Simulation summary

rhombohedral B$_{3}$KSi in R-3m
functional: HSE06
computed minimum direct energy gap: 3.26 eV

ThSe2 in Pnma
functional: rev-vdW-DF2
calculated density: 8.50 g/cm³
energy above the convex hull of competing phases: -70 meV per atom
measured: density 8.5 g/cm³

orthorhombic Co$_{3}$NaO$_{6}$ in Cmcm
functional: r2SCAN+U
magnetic moment: 0.00 Bohr magnetons per atom

cubic Cu$_{3}$Ni in Pm-3m
functional: r2SCAN
density of states N(E) averaged over approximately E$_{F}$ ± 0.2 eV: 0.510 states/eV per atom

ClKO$_{3}$ phase II in R3m
functional: GW (G0W0 from PBE)
computed minimum direct band gap: 8.580 eV
measured: ClKO3 (P21/m): band gap 8.0 eV (reflection and photoemission yield spectra)

InGa2N3 in I-4m2
functional: PBE
computed minimum direct band gap: 0.539 eV

tetragonal ditantalum silicide (Ta$_{2}$Si) in I4/mcm, pressure: 8 GPa
functional: PBEsol
ρ$_{0}$ × λ (∥ c): 15.22 10⁻¹⁶ Ω m²

tetragonal Nb$_{3}$O$_{9}$Sr$_{2}$ in P4/mmm
functional: r2SCAN
magnetic moment: 0.00 Bohr magnetons per atom

paraguanajuatite (bismuth(III) selenide)
functional: derived from perturbation theory for the dielectric response (r2SCAN)
maximum principal refractive index n$_{max}$: 4.25
mean Born effective charge Z* of bismuth: 5.16 e

rock-salt magnesia, -3.6% (111) biaxial strain
functional: WC
atomic volume: 8.8 Å³/atom
measured: unstrained MgO (Fm-3m): volume 9.34 Å³/atom (296 K, diffraction)

triclinic F$_{4}$LiMn in P1
functional: r2SCAN+U
calculated density: 2.58 g/cm³
energy above the convex hull of competing phases: 114 meV per atom

orthorhombic ordered Zr$_{0.5}$Hf$_{0.5}$GeS$_{4}$ in Immm
functional: PBEsol
density of states N(E) averaged over approximately E$_{F}$ ± 0.4 eV: 0.233 states/eV per atom